Calculated properties

crystal  space group  system  theory  remark  result  experimental value
herbertsmithite (Cu3ZnO6H6Cl2)  -  T = 300 K  r2SCAN  -  median free path ℓ of the phonons that carry heat 34 nm; median speed of heat-carrying phonons 2.9 km s⁻¹  -
Au3Pd3Y  R-3  -  r2SCAN  -  avg. Bader vol. (Y) 13.3 Å^3; avg. Bader vol. (Pd) 17.1 Å^3; avg. Bader vol. (Au) 19.4 Å^3  -
C3H4BN2Cl3  P-1  -  r2SCAN+rVV10  -  hole eff. mass (10° from ab-plane normal) 1.9 m₀; mh* at 11° from [1−10] 7.2 m₀; mh* at 5° from [110] 13 m₀  -
Co3VGe3Si  R3  -  PBEsol  -  D_calc 8.024 g/cm3; mean distance to the closest neighbouring atom 2.350 angstrom; cell parameter a 6.543 angstrom; unit cell dimension c 7.933 angstrom; mean V-site bond distance (CN = 13) 2.641 angstrom  -
VY2O5  Pnma  -  HSE06  -  calculated electronic band gap 3.37 eV  -
BaAl2S4  P4/nbm  -  r2SCAN+rVV10 shifted to the HSE06 gap  -  threshold energy for direct absorption of 1 per micrometer 5.18 eV; calculated absorption threshold measured from the band-gap energy 0.26 eV; threshold energy for direct absorption of 10 per micrometer 5.83 eV; direct absorption coefficient at 589 nm 0.00 per μm; ideal PCE at 0.5 μm absorber thickness (direct transitions only) 0.0 %  -
Cs2CdSe2O6  R-3m  -  r2SCAN  -  Vzz(Cs) -1.53 ×10²¹ V/m²; Cs quadrupolar asymmetry parameter ηQ 0.00; Cs quadrupolar coupling magnitude 0.127 MHz; highest NQR transition frequency for Cs 0.027 MHz; Vzz(Cd) -0.76 ×10²¹ V/m²; Cd quadrupolar asymmetry parameter ηQ 0.00  -
P63/mmc GaSe(0001) on I-42d CuInTe2(001)  -  -  r2SCAN+rVV10  -  W_sep 0.14 J m⁻²; minimum atom–atom distance between film and substrate 3.59 angstrom; interface dipole (ID) -0.05 eV  -
Sn2Pt4YGd  P-6m2  -  r2SCAN  -  magnetic moment 0.00 μB per atom  -
Np2KRbCl8  P-1  -  HSE06  -  calculated electronic band gap 3.76 eV  -
ZnAgPt2  P4/mmm  -  r2SCAN  -  K0 181 GPa  -
SrGa  Cmcm  -  r2SCAN  -  free-carrier plasma energy without interband screening 2.71 eV; minimum unscreened plasma energy over polarizations 2.33 eV; position of the lowest plasmon resonance 10.71 eV; −Re(ε)/Im(ε) at a wavelength of 633 nm 0.03; solar-weighted absorptance of an optically thick sample 52 %; T_lum (film thickness 10 nm) 37 %  -
SnCd2GeP4  I-4  neutral germanium-site vacancy, at the Ge-rich extreme  r2SCAN  ends as P on Ge's site beside a vacancy of P  total moment difference (final − initial) 0.0 μB  -
SnTiCs2O4  Pmmn  -  r2SCAN  -  Vzz(Cs) 11.8 ×10²¹ V/m²; Cs quadrupolar asymmetry parameter ηQ 0.30; Cs quadrupolar coupling magnitude 0.977 MHz; highest NQR transition frequency for Cs 0.207 MHz; Vzz(Ti) -3.96 ×10²¹ V/m²; Ti quadrupolar asymmetry parameter ηQ 0.30  -
Ir2Bi2Te3  R-3m  -  r2SCAN+D4  -  shear elastic modulus 15 GPa; tensile modulus 41 GPa  -
zircon-type VDyO4  -  -  r2SCAN  -  CBM effective mass 1.20 m₀  -
TiV2O6  Cm  -  r2SCAN+U  -  hole mass along the b-axis 6.7 m₀; hole effective mass at 2° from the c axis 45 m₀  -
GaB2NSb2  P3m1  -  PET-MAD-S 1.6 (machine-learned potential)  -  lowest zone-center optical phonon frequency (negative if imaginary) 76.01 1/cm  -
NiP2Se6  C2  -  r2SCAN + SOC  The undoped crystal's own electrons and holes change the coefficient by 10 μV/K or more up to 10¹⁸ per cm³ at 300 K, up to 10²⁰ at 600 K and up to 10²¹ at 900 K, and the second set's often at heavier doping and lower temperature too. Those values, of which some even have their sign reversed, hang on the gap, and on giving electrons and holes the same relaxation time. r2SCAN usually makes a gap too narrow. HSE06 gives these bands a gap of 0.56 eV  intrinsic thermopower at 300 K 111 μV K⁻¹; intrinsic thermopower at 600 K 2 μV K⁻¹; intrinsic thermopower at 900 K -31 μV K⁻¹  -
HgTe  P42/mnm  +1.5% equibiaxial strain in (001)  PBE0  -  cell volume per atom 37.7 Å³ per atom  unstrained HgTe (F-43m): volume 34.01 Å³/atom (diffraction)
ZrK2I6  R-3  -  HSE06  -  calculated electronic band gap 2.69 eV  -
C17H20O  Cc  -  r2SCAN+rVV10  -  shear elastic modulus 5.4 GPa; tensile modulus 13.9 GPa; lateral contraction ratio ν 0.29; D_calc 1.26 g/cm3; K 10.7 GPa; universal anisotropy factor AU 1.3  -
LaMgCu  P-62m  -  r2SCAN  -  lanthanum 5d occupation number per atom 2.6; barycentre of the filled part of the La 5d band referenced to the Fermi energy -1.67 eV; lanthanum 4f occupation number per atom 0.2; barycentre of the filled part of the La 4f band referenced to the Fermi energy -1.17 eV; copper 3d occupation number per atom 9.7; barycentre of the filled part of the Cu 3d band referenced to the Fermi energy -3.18 eV  -
Ga4TeSe2S  Pm  -  PET-OMAD-S+D3(BJ) (machine-learned potential)  -  cell volume per atom 23.7 Å³ per atom  -